Calculated properties

HSE06 run on LaHfNO2 (I212121), P substituting for N, 1 in 6 finished: calculated widest gap near the Fermi level = 2.760 eV, calculated gap between filled and empty levels = 2.760 eV; vs observed: undoped LaHfNO2 (Pnma): band gap 3.35 eV
HSE06 run on Y3AlO6 (R-3, rhombohedral), neutral Al on the Y site, 40-atom simulation cell finished: calculated widest gap near the Fermi level = 5.843 eV, calculated gap between filled and empty levels = 5.843 eV